{"formula": "C49 HfSi2", "xc": "r2SCAN", "heat capacity at constant pressure at 300 K [J/(mol K)]": 67.2, "specific heat at 300 K [J/(g K)]": 0.286, "electrons part of heat capacity [J/(mol K)]": 0.6, "measured": "heat capacity 66.53 J/(mol K) (298.15 K)"}
{"formula": "cubic NV", "xc": "r2SCAN", "heat capacity at constant pressure at 300 K [J/(mol K)]": 39.6, "specific heat at 300 K [J/(g K)]": 0.611, "electrons part of heat capacity [J/(mol K)]": 1.0, "measured": "heat capacity 38 J/(mol K) (298.16 K, low-temperature calorimetry)"}